DFT results

We ran r2SCAN+rVV10 on Pa-3 CuS2(100) on C2/m BiSe2(100) (remark: this method failed a lab check: work of separation) and found that its work of separation per unit area is 0.45 J m-2.
When TiNbNi in Ima2 is calculated with r2SCAN, the hyperbolic bandwidth is 0.00 eV and the interband ε2 averaged over 800–2500 nm is 65.
When ordered SrSn0.5Ge0.5Te2 in P2/m is calculated with r2SCAN+rVV10, the nearest-neighbour Ge–Te distance is 3.09 Å, the nearest-neighbour Sn–Te distance is 3.17 Å and the nearest-neighbour Sr–Te distance is 3.27 Å.
When Li4CrW3O12 in P1 is calculated with r2SCAN+U, the nearest-neighbour W–O distance is 1.81 Å, the nearest-neighbour Li–O distance is 1.94 Å and the nearest-neighbour Cr–O distance is 1.96 Å.
When Mn5As4 in Cmc2_1 is calculated with r2SCAN, the E_form is -0.4 eV/atom.
We ran r2SCAN on tetragonal SiS2 in I-42d and found that its atomic volume is 22 Å3/atom. In the lab, it shows a volume of 21.34 Å³/atom (diffraction).
We ran r2SCAN on Cu2CdGeSe2S2 in Fmm2 and found that its dE_g/dP is 51.1 meV/GPa, its theoretical ∂Eg/∂(ln V) is -3.57 eV, its theoretical dE_g^dir/d ln V is -3.57 eV and its bulk modulus of elasticity is 70.0 GPa.
When the LaRh2(100)/AlGa3N4(010) [wurtzite (11-20)] interface is calculated with r2SCAN+rVV10 (remark: this method failed a lab check: work of separation), the work of separation per unit area is 2.47 J m-2.
When Cs2Sc2NpTe6 in C2/m is calculated with r2SCAN+rVV10, the spacing between the uppermost valence band and the next one of like spin is 0.00 eV.
When Zr2VCrGe2 in Immm is calculated with r2SCAN+rVV10 (remark: doubtful), the net magnetization is 0.1 μ_B/atom.
We ran HSE06 on C15H17N3O5 in P2_1 and found that its theoretical band gap Eg is 5.4 eV.
We ran HSE06+D3 on CaClI in C2/m and found that its atomic volume is 36 Å3/atom.
We ran r2SCAN+rVV10 with HSE06 band edges on Sb on Te's site in Ga2Te3 in Cc (site 4a at 0.17 0.08 0.39, in the growth that favours it most) and found that its formation energy with the Fermi level at midgap is 0.50 eV.
We ran HSE06 on a chemically disordered alloy of Pt(Se0.3715S0.6285)2 in P-3m1 and found that its theoretical band gap with SOC is 0.86 eV and its theoretical smallest direct band-gap energy Eg,dir is 1.41 eV.
When La3Al2RhO9 in P-3m1 is calculated with HSE06, the theoretical band gap Eg is 3.5 eV.
We ran LDA on a sheet of Sn4Se3S5 (remark: doubtful) and found that its VBM depth below vacuum is 6.4 eV.